Simulation summary

crystal  symmetry  system  functional  remark  result  experiment
TiNbAlC  P-3m1, no. 164  -  DFT-PBE  -  density of states within about 0.4 eV of the Fermi energy 0.353 states/eV per atom  -
MoTiC<sub>2</sub>  R-3m, no. 166  -  SCAN  -  density of states within about 0.2 eV of the Fermi energy 0.316 states/eV per atom; mean magnitude of the group velocity on the Fermi surface 5.471 10⁵ m/s  -
LiSrHfPd  P4/nmm, no. 129  -  DFT-r2SCAN  -  volume 24.4 Å³ per atom  -
Ti2PtAl  P3m1  -  EAM (force field)  doubtful: it relaxed to a cell whose proportions differ from the given one's by over 8%  incompressibility 124 GPa  -
Na3AlF6  Ia-3d  -  a learned potential, harmonic, on a structure that the potential relaxed and DFT didn't  -  wavenumber of the lowest-lying q = 0 optical phonon computed with an ML potential (negative for an unstable mode) -86 1/cm; ω<sub>max</sub>(Γ) (MLIP, no LO-TO splitting) 667 1/cm; minimum phonon frequency over cell-doubling q-points with a machine-learned interatomic potential (negative values denote imaginary frequencies) -90 1/cm; imaginary soft-mode frequency from an ML potential (most negative value, 0 if none) -90 1/cm; maximum phonon frequency (machine-learning potential) 670 1/cm  Na3AlF6 (P21/c): highest zone-centre phonon = 608 cm⁻¹ (powder, 295 K, ATR infrared)
NbC  P63/mmc  on the lattice of NbN  DFT-PBEsol  -  density of states within about 0.2 eV of the Fermi energy 0.530 states/eV per atom; modulus of rigidity (Hill average) 148.3 GPa; E<sub>VRH</sub> 394.0 GPa; elastic constant C<sub>11</sub> 650.7 GPa; elastic constant C<sub>12</sub> 262.5 GPa; elastic constant C<sub>13</sub> 239.1 GPa  unstrained NbC (B1, Fm-3m): shear modulus = 188 GPa (300 K); unstrained NbC (Fm-3m): Young's modulus = 580 GPa
CdGaAlTe4  I-4  -  DFT-r2SCAN  -  crystallographic density D<sub>x</sub> 5.23 g cm⁻³; energy above the lowest-energy combination of other phases 19 meV per atom; E<sub>coh</sub> 2.88 eV/atom  -
Rb<sub>2</sub>LiAlF<sub>6</sub>  P4/mmm, no. 123  -  DFT-HSE06  -  calculated smallest direct band-gap energy E<sub>g</sub>,dir 9.32 eV  -
SrMgMn<sub>3</sub>Te<sub>5</sub>  C222<sub>1</sub>, no. 20  -  a study of an altermagnet's splitting in HSE06 (with r2SCAN's k-mesh correction)  from a coarse k-mesh  average altermagnetic spin splitting (HSE06) 0.070 eV  -
fcc Au  -  +1% biaxial strain in the (001) plane  DFT-PBEsol  -  density of states within about 0.2 eV of the Fermi energy 0.284 states/eV per atom; mean magnitude of the group velocity on the Fermi surface 13.39 10⁵ m/s; isotropically averaged Drude plasma energy 8.903 eV; unscreened plasma energy in the basal plane 8.904 eV; Drude plasma energy ħω_p along the c axis 8.900 eV; orientationally averaged ρλ figure of merit 8.387 10⁻¹⁶ Ω m²  unstrained Au (Fm-3m): plasma energy = 9.01 eV (unscreened Drude value), plasma energy = 9.06 eV (Drude fit to measured dielectric function), plasma energy = 8.7 eV
C54 TiSi2  Fddd  -1.5% uniaxial strain along [010]  DFT-PBEsol  -  density of states within about 0.2 eV of the Fermi energy 0.361 states/eV per atom; isotropically averaged Drude plasma energy 5.183 eV; orientationally averaged ρλ figure of merit 12.05 10⁻¹⁶ Ω m²; energy relative to the unstrained structure 3.415 meV per atom; uniaxial stress (+ tensile, − compressive) -5.327 GPa  unstrained TiSi2 (Fddd): plasma energy = 4.2 eV (Drude fit to optical constants)
NaRh<sub>6</sub>Si<sub>3</sub>B  P-6m2, no. 187  -  DFT-r2SCAN  -  incompressibility 208 GPa  -